Computed values

compound	space group	case	measured	theory	remark	result
LiPt2O3(OH)3	Cm	-	-	r²SCAN+D4	-	average volume per atom 9.2 Å³/atom
delafossite CuAlO2	R-3m	at 8 GPa	-	PET-OMAD-S (machine-learned potential)	-	Voigt–Reuss–Hill shear modulus 77.45 GPa; VRH Young's modulus 207.0 GPa; stiffness matrix element C11 337.9 GPa; stiffness matrix element C12 100.1 GPa; stiffness matrix element C13 113.3 GPa; stiffness matrix element C33 650.3 GPa
MnBi2Te4	R-3m	-	volume = 31.69 Å³/atom (diffraction)	optB88-vdW	-	average volume per atom 33.1 Å³/atom
Sc4CS2	Cmmm	-	-	r²SCAN with the coupling to phonons	-	Sommerfeld constant γ from r2SCAN 9.09 mJ/(mol K²)
Li8LaC	C2/m	no spin	-	r2SCAN	-	ρ_calc 1.61 g cm⁻³; atomization energy per atom 2.44 eV/atom; DOS at EF 0.478 per eV per atom
NbSBr	R3m	-	-	r²SCAN+rVV10	-	calculated minimum direct energy gap 0.58 eV
double perovskite Ba2MgWO6	Fm-3m	-	-	PBEsol	-	CBM effective mass 1.06 m_e
K3Sn2I7	I4/mmm	-	-	r2SCAN	-	average volume per atom 48.0 Å³/atom
InAl2P2As	P3m1	-	-	PBE	doubtful	CBM effective mass 0.36 m_e
KTa(BO3)2	R-3c	-	-	r2SCAN	-	ρ_calc 4.46 g cm⁻³; energy above the convex hull of competing phases 11 meV/atom; atomization energy per atom 6.59 eV/atom
Cr2NbSbO8	Imm2	-	-	r2SCAN	-	net magnetic moment μ 0.00 Bohr magnetons per atom
GaAl(BO3)2	C2	-	-	r2SCAN	-	ρ_calc 4.32 g cm⁻³; energy above the convex hull of competing phases 3 meV/atom; atomization energy per atom 6.23 eV/atom
antifluorite Li2O	-	+0.75% shear strain between [001] and [110]	-	rigid-ion Morse (force field)	-	minimum optical phonon frequency ω_min at the Γ point (imaginary modes negative) 485.6 cm-1
ZrSBr	Pmmn	-	-	rev-vdW-DF2	-	heat of formation -1.62 eV/atom
Cs2CuBeF6	R-3m	-	-	r2SCAN	the magnetic order is undecided	largest site-resolved magnetic moment 0.74 μ_B; net magnetization 0.00 T; lowest energy among non-FM spin configurations, referenced to FM 0.0 meV per magnetic atom
ThNF	P-3m1	-	-	r²SCAN+rVV10	-	net magnetic moment μ 0.00 Bohr magnetons per atom